## orthorhombic CaNa2Cl4 [Imma]
r2SCAN meta-GGA results
ρ_calc: 1.98 g/cm3
decomposition energy ΔEd (compound minus competing phases): 19 meV/atom
crystal binding energy relative to isolated atoms: 3.70 eV atom⁻¹

## orthorhombic NiLa [Cmcm]
DFT (PBEsol) results
ρ_calc: 7.567 g/cm3
mean nearest-neighbour (NN) spacing: 2.798 angstrom
a: 3.792 angstrom
b lattice parameter: 10.69 angstrom
lattice parameter c: 4.279 angstrom
mean bond length between the La site and its 7 nearest neighbours: 2.956 angstrom
measured: a = 3.907, b = 10.81, c = 4.396 Å (on the paper's own axes)

## cubic InNi4Th [F-43m]
r2SCAN meta-GGA results
ρ_calc: 10.69 g/cm3
decomposition energy ΔEd (compound minus competing phases): 37 meV/atom
crystal binding energy relative to isolated atoms: 4.81 eV atom⁻¹
total DOS at the Fermi energy: 0.79 per eV per atom

## rhombohedral MnNi6O7 [R-3m]
r2SCAN+U results
ρ_calc: 6.56 g/cm3
decomposition energy ΔEd (compound minus competing phases): 9 meV/atom

## K2GaSbSe4 [C2]
r2SCAN meta-GGA results
ρ_calc: 4.20 g/cm3
decomposition energy ΔEd (compound minus competing phases): 105 meV/atom
crystal binding energy relative to isolated atoms: 3.03 eV atom⁻¹

## cubic PbPtLu [F-43m]
r2SCAN meta-GGA results
ρ_calc: 13.21 g/cm3
decomposition energy ΔEd (compound minus competing phases): -6 meV/atom
crystal binding energy relative to isolated atoms: 5.21 eV atom⁻¹
total DOS at the Fermi energy: 0.79 per eV per atom

## MnO [F-43m]
r2SCAN meta-GGA results
ρ_calc: 4.61 g/cm3
decomposition energy ΔEd (compound minus competing phases): -88 meV/atom
crystal binding energy relative to isolated atoms: 4.95 eV atom⁻¹
measured: MnO (Fm-3m): cohesive energy = 219 kcal/mol (six-coordinate structure); MnO (manganosite, cubic, Fm-3m): density = 5.364 g/cm³ (specific gravity)

## Ta3NbNi2 [F222]
r2SCAN meta-GGA results
ρ_calc: 13.46 g/cm3
decomposition energy ΔEd (compound minus competing phases): 21 meV/atom
crystal binding energy relative to isolated atoms: 6.81 eV atom⁻¹
total DOS at the Fermi energy: 1.14 per eV per atom

## cubic MgNa6Cl8 [Fm-3m]
r2SCAN meta-GGA results
ρ_calc: 2.13 g/cm3
decomposition energy ΔEd (compound minus competing phases): -5 meV/atom
crystal binding energy relative to isolated atoms: 3.35 eV atom⁻¹

## beta-zirconium nitride bromide
DFT (PBE) results
ρ_calc: 4.85 g/cm3
decomposition energy ΔEd (compound minus competing phases): -162 meV/atom
crystal binding energy relative to isolated atoms: 5.94 eV atom⁻¹

## tetragonal Cd4Pt2K [P4/mmm]
r2SCAN meta-GGA results
ρ_calc: 8.34 g/cm3
decomposition energy ΔEd (compound minus competing phases): 122 meV/atom
crystal binding energy relative to isolated atoms: 2.55 eV atom⁻¹
total DOS at the Fermi energy: 0.29 per eV per atom

## orthorhombic VGeSi [Pnma]
DFT (PBE) results
ρ_calc: 5.77 g/cm3
decomposition energy ΔEd (compound minus competing phases): 121 meV/atom
crystal binding energy relative to isolated atoms: 4.80 eV atom⁻¹
total DOS at the Fermi energy: 0.77 per eV per atom

## tetragonal SnRb2Te5 [I4/mcm]
DFT (PBE) results
ρ_calc: 4.92 g/cm3
decomposition energy ΔEd (compound minus competing phases): 3 meV/atom
crystal binding energy relative to isolated atoms: 2.64 eV atom⁻¹
measured: SnRb2Te5 (tetragonal): density = 5.31 g/cm³ (X-ray density)

## hexagonal AuBaP [P-6m2]
r2SCAN meta-GGA results
ρ_calc: 7.84 g/cm3
crystal binding energy relative to isolated atoms: 3.98 eV atom⁻¹
total DOS at the Fermi energy: 0.08 per eV per atom

## monoclinic Ti6K2O12S [C2/m]
r2SCAN+rVV10 results
ρ_calc: 3.27 g/cm3
decomposition energy ΔEd (compound minus competing phases): 48 meV/atom
crystal binding energy relative to isolated atoms: 6.34 eV atom⁻¹

## α-CsCl [Pm-3m]
r2SCAN+rVV10 results
ρ_calc: 4.10 g/cm3
decomposition energy ΔEd (compound minus competing phases): -361 meV/atom
crystal binding energy relative to isolated atoms: 3.39 eV atom⁻¹
measured: density = 3.988 g/cm³ (single crystal, 298 K), cohesive energy = 3.35 eV per atom (from formation heats)

## NiOsO4 [P2/c]
r2SCAN meta-GGA results
ρ_calc: 8.50 g/cm3
decomposition energy ΔEd (compound minus competing phases): 10 meV/atom
crystal binding energy relative to isolated atoms: 5.18 eV atom⁻¹
total DOS at the Fermi energy: 0.05 per eV per atom

## tetragonal Ir6VZr [P4/mmm]
DFT (PBE) results
ρ_calc: 18.03 g/cm3
decomposition energy ΔEd (compound minus competing phases): 10 meV/atom
crystal binding energy relative to isolated atoms: 7.56 eV atom⁻¹
total DOS at the Fermi energy: 0.58 per eV per atom

## cubic MgY3 [Pm-3m]
r2SCAN meta-GGA results
ρ_calc: 3.90 g/cm3
crystal binding energy relative to isolated atoms: 3.48 eV atom⁻¹
total DOS at the Fermi energy: 1.32 per eV per atom

## monoclinic Nb3In2Br9 [C2/m]
r2SCAN+rVV10 results
ρ_calc: 5.11 g/cm3
decomposition energy ΔEd (compound minus competing phases): 7 meV/atom
crystal binding energy relative to isolated atoms: 3.77 eV atom⁻¹

## trigonal potassium trichloride [P-3c1]
r2SCAN+rVV10 results
ρ_calc: 2.31 g/cm3
decomposition energy ΔEd (compound minus competing phases): 17 meV/atom
crystal binding energy relative to isolated atoms: 2.48 eV atom⁻¹

## rhombohedral EuPb2Rb6Te6 [R-3]
DFT (PBE) results
ρ_calc: 4.09 g/cm3
decomposition energy ΔEd (compound minus competing phases): 15 meV/atom
crystal binding energy relative to isolated atoms: 2.72 eV atom⁻¹
total DOS at the Fermi energy: 0.23 per eV per atom

## monoclinic CsGeBr2Cl [Cm]
r2SCAN+rVV10 results
ρ_calc: 3.95 g/cm3
decomposition energy ΔEd (compound minus competing phases): -5 meV/atom
crystal binding energy relative to isolated atoms: 3.17 eV atom⁻¹

## monoclinic BiSbO3 [P21/c]
DFT (PBEsol) results
ρ_calc: 7.33 g/cm3

## orthorhombic GaInSiS4 [I222]
r2SCAN meta-GGA results
ρ_calc: 3.13 g/cm3
crystal binding energy relative to isolated atoms: 3.82 eV atom⁻¹

## hexagonal dilithium carbonate [P63/mcm]
r2SCAN meta-GGA results
ρ_calc: 2.54 g/cm3
decomposition energy ΔEd (compound minus competing phases): 47 meV/atom
crystal binding energy relative to isolated atoms: 5.19 eV atom⁻¹
measured: Li2CO3 (C2/c): density = 2.111 g/cm³ (298 K)

## monoclinic V3ScKO5 [Pm]
r2SCAN+U results
ρ_calc: 4.59 g/cm3
decomposition energy ΔEd (compound minus competing phases): 31 meV/atom

## orthorhombic thallium(I) triiodide [Pnma]
r2SCAN+rVV10 results
ρ_calc: 6.16 g/cm3
crystal binding energy relative to isolated atoms: 2.06 eV atom⁻¹

## Pr2CoAlO6 [P21/c]
r2SCAN meta-GGA results
ρ_calc: 7.14 g/cm3

## CoMnF4 [Cm]
r2SCAN+U results
ρ_calc: 4.55 g/cm3

## orthorhombic HfBa2Se4 [Cmce]
r2SCAN+D3 results
ρ_calc: 5.91 g/cm3
decomposition energy ΔEd (compound minus competing phases): 9 meV/atom

## orthorhombic ScHgCsSe3 [Cmcm]
r2SCAN+rVV10 results
ρ_calc: 5.85 g/cm3
decomposition energy ΔEd (compound minus competing phases): 41 meV/atom
crystal binding energy relative to isolated atoms: 3.62 eV atom⁻¹